Calculated properties

crystal	space group	system	method	remark	result	experiment
MgZnSe2	R-3m	-	MACE-MPA-0 (machine-learned potential)	-	lowest optical-branch frequency at the BZ center (negative for an imaginary mode) 67.74 1/cm	-
Mg4Rh2H11	P4mm	-	r2SCAN meta-GGA	-	average volume per atom 8.4 A^3/atom	-
rock-salt scandium bismuthide	-	-	DFT (PBEsol)	doubtful: the k-mesh, or the interpolation on it, may be too coarse	directionally averaged linear coefficient of thermal expansion (CTE) at 300 K 12.22 ppm/K; Gruneisen gamma at 300 K 1.555	-
V3Pt	P4/mmm	no spin	r2SCAN meta-GGA	-	average volume per atom 13.7 A^3/atom	V3Pt (Pm-3n): volume 13.89 Å³/atom (diffraction)
GaAl₂BN₄	I-42m	-	r2SCAN meta-GGA	-	computed band gap 3.63 eV	-
EuMg(CO₃)₂	Pmc2₁	-	r2SCAN meta-GGA	-	computed band gap 0.41 eV	-
ordered Mg₀.₅Zn₀.₅Te	P-4m2	-0.5% (001) biaxial strain	DFT (PBEsol)	-	lowest optical-branch frequency at the BZ center (negative for an imaginary mode) 51.39 1/cm; mean κ_lat (T = 300 K) 9.927 W/mK; phonon thermal conductivity perpendicular to the c-axis at 300 K 10.49 W/mK; c-axis κ_lat at 300 K 8.791 W/mK; κ_l,avg (300 K, no isotope scattering) 10.27 W/mK	-
SrAs	P6₃/mmc	-	r2SCAN+rVV10	-	solar-weighted absorptance of a planar surface 58 %; plasmonic figure of merit −ε′/ε″ at 633 nm 0.00; optical reflectance for 633 nm light 36 %; luminous transmittance in daylight (10 nm film) 77 %; 633 nm reflectivity contrast between light polarizations 42 points; second-highest principal plasma energy divided by the highest 0.09	-
cadmium selenide	P6₃/mmc	-	r2SCAN+rVV10	-	calculated density 6.93 g/cm³; E_hull (compound itself excluded from the hull) 94 meV/atom; cohesive energy (E_coh) 2.65 eV per atom	CdSe (P63mc): density 5.74 g/cm³ (300 K), cohesive energy 2.46 eV per atom (Born-Haber cycle)
Tl₂SrF₄	Pbam	-	DFT (PBE)	-	total magnetic moment per atom 0.00 μ_B/atom	-
SrPtC₃	P6/mmm	-	r2SCAN meta-GGA	-	E_form -0.38 eV per atom	-
CuAlO₂ co-doped with 10^20.3 cm⁻³ Mg and 10^16 cm⁻³ Ag and grown at 1100 °C with an anion share of 0.2 and a Cu share of 0.9	-	-	VASP (PBEsol with hybrid band edges)	in holes, at the solubility limit	log10 doping limit (cm⁻³) 17.48	-
Ti₅ON₄	Immm	-	r2SCAN meta-GGA	-	calculated density 5.42 g/cm³; E_hull (compound itself excluded from the hull) 35 meV/atom; cohesive energy (E_coh) 6.62 eV per atom; Fermi-level density of states 0.50 per eV per atom	-
La3YSb2	P-4m2	-	r2SCAN meta-GGA	the magnetic order is undecided	total magnetic moment per atom 0.04 μ_B/atom	-
Th₃C₂Te	P-3m1	wavelength: 633, thickness: 10	DFT (PBEsol)	-	CIE b* -1; chroma C* 4; solar-weighted absorptance of a planar surface 55 %; luminous transmittance in daylight (10 nm film) 34 %; hyperbolic bandwidth 0.42 eV; 633 nm reflectivity contrast between light polarizations 1 points	-
NaBiHfTiO₆	F-43m	-	MACE-MPA-0+D3(BJ) (machine-learned potential)	-	lowest optical-branch frequency at the BZ center (negative for an imaginary mode) -247.0 1/cm	-
BiHgS₂Cl	C2/m	-	DFT-LDA	-	E_form -0.48 eV per atom	-
potassium ferrite	Pnma	-	r2SCAN+U	-	maximum magnetic moment on an individual atom 3.65 μB; magnetization 0.00 T; magnetic energy difference ΔE = E_other − E_FM (lowest-energy other order) -360.8 meV per magnetic atom	KFeO2 (Pbca): ordered moment 3.91 μB (for Fe, neutron powder diffraction)
LiMn₂FeO₄	Pmn2₁	-	r2SCAN meta-GGA	-	maximum magnetic moment on an individual atom 3.84 μB; magnetization 0.61 T; magnetic energy difference ΔE = E_other − E_FM (lowest-energy other order) -325 meV per magnetic atom	-
ε-GaTe	P-6m2	sheet, 3 layers	DFT-LDA	-	valence band maximum below the vacuum level 4.83 eV	GaTe (C2/m): surface ionisation energy 4.95 eV
B2CSe	R3m	sheet, 2 layers	rev-vdW-DF2	-	cleavage energy E_cl 0.44 J/m^2	-
NaVWO₆	P-1	-	HSE06 hybrid DFT	-	computed band gap 4.52 eV	-
Al₂GeI₂	-	2D sheet, 2L, parallel orientation, I eclipsing I	DFT-LDA	-	mean density of states in a window of roughly ±0.2 eV centred on E_F 0.221 states/eV per atom; interlayer binding energy of the bilayer 0.079 J/m^2	-
CeCo₄In	R3m	-	r2SCAN meta-GGA	the magnetic order is undecided	total magnetic moment per atom 0.00 μ_B/atom	-